First-principles data

Zn4AsNCl2 in I-4
functional: DFT-r2SCAN
convex hull distance ΔE_hull: 46 meV/atom
cohesive energy (E_coh): 2.62 eV per atom
calculated density: 4.42 g/cm³

NiTeI2 in P21/m
functional: r2SCAN+U+rVV10
remark: One compound that might be among its lowest competing phases, Ni23Te42 (from the Materials Project, space group P-1, with 65 atoms in its primitive cell), went uncalculated, so the energy above the hull may be too low
convex hull distance ΔE_hull: 138 meV/atom

PbGe2Br6 in C2/m
functional: r2SCAN+rVV10
convex hull distance ΔE_hull: 34 meV/atom
cohesive energy (E_coh): 2.93 eV per atom
calculated density: 4.90 g/cm³
formation enthalpy with spin-orbit coupling: -0.660 eV per atom

fresnoite-type Ba2VSi2O8
functional: r2SCAN+U
convex hull distance ΔE_hull: 0.0 meV/atom
calculated density: 4.47 g/cm³